Simulation summary

r²SCAN predicts that Ir3Ge7-type molybdenum antimonide has an electron-phonon resistivity at 300 K of 250.0 μΩ-cm. Experimentally, it has a resistivity of 160 μΩ cm (cubic Ir3Ge7-type, 295 K, electrical transport). r²SCAN with HSE06 band edges gives O at the N position in α-strontium cyanamide (space group Pnma, #62) (4c lattice site at (0.42, 0.25, 0.32) in reduced coordinates) a zero-phonon line for hole capture in charge state 0 of 3.10 eV and a classical barrier ΔE_b for non-radiative hole capture in the 0 charge state of 0.06 eV. HSE06 predicts that a Sn2CaN2(0001) slab (space group R-3m, #166) (outermost layer Sn, subsurface N, from the bulk band edges) has a surface electron affinity (EA) of 3.89 eV. r²SCAN predicts that barium metasilicate (space group P212121, #19) has a modulus of elasticity in shear of 31.4 GPa, a modulus of elasticity in tension of 80.4 GPa, a Poisson's ratio of 0.28, a density of 4.41 g/cm3, a bulk modulus of 59.4 GPa and a universal anisotropy index A^U of 0.57. As measured, BaSiO3 (P212121) has a density of 4.399 g/cm³ (orthorhombic, 298 K). r²SCAN gives Nb2LiB6 (space group P6/mmm, #191) an EFG asymmetry parameter η at the B site of 0.34, a magnitude of the B quadrupole coupling constant of 0.614 MHz and a highest nuclear quadrupole resonance frequency of boron of 0.313 MHz. r²SCAN+rVV10 predicts that 1T-palladium disulfide has a wavelength of the reflectance dip of 700 nm and a reflectance at the dip of 54 %. r²SCAN gives BiGd6O12 (space group R-3, #148) a percent expansion of the a axis for 1% volume expansion of 0.33 and a Δc/c_0 in percent at a ΔV/V_0 of 1% of 0.34. r²SCAN+rVV10 gives SnScBa2Te5 (space group Cmc21, #36) a bare plasma frequency ω_pl of 2.08 eV, an RMS Fermi velocity of 4.37 ×10⁵ m/s, a resistivity–mean free path product (ρλ) of 57.0 ×10⁻¹⁶ Ω m², a lowest plasma frequency ω_p of 0.19 eV, a max. plasma freq. of 3.02 eV and a ρ_0λ along the best axis of 30.1 ×10⁻¹⁶ Ω m². r²SCAN predicts that Mo5V4Zr (space group P4/mmm, #123) has an imaginary dielectric function ε_2 (interband only) at 3 eV of 22 and an imaginary dielectric function ε_2 (interband only) at 5 eV of 14. r²SCAN+U gives MnInBF6 (space group C2, #5) a valence-band effective DOS at 300 K of 2.3e+20 per cm³, a spacing between the uppermost valence band and the next one of like spin of 0.50 eV and an energy offset to the valence-band maximum of the other spin channel of 0.24 eV. r²SCAN gives Pd2BaS4 (space group P21/m, #11) a m_e* of 0.84 mₑ. r²SCAN predicts that Pd4MoNb (space group Pmmm, #47) has an elastic constant C11 of 358 GPa, an elastic constant C12 of 196 GPa, an elastic constant C13 of 108 GPa, an elastic constant C22 of 314 GPa, an elastic constant C23 of 185 GPa and an elastic constant C33 of 386 GPa. r²SCAN+rVV10 gives a bilayer with MoSTe on top of W0.75Mo0.25S2 an interlayer binding energy of 17.97 meV/Å², an interlayer distance of 3.706 Å and an interface dipole energy of -0.094 eV. r²SCAN gives Nb2ZrC3 (space group Immm, #71) a L* (CIELAB colour) of 63, an a* (CIELAB colour) of 7, a b* value of -1 and a chroma in the CIE L*a*b* colour space of 7. HSE06 gives Bi4P6S18 (space group P21/c, #14) a calculated energy band gap of an isolated layer of 2.83 eV. r²SCAN predicts that IrPd2S2 (space group Ibam, #72) has a volume per atom of 15.7 Å³ per atom.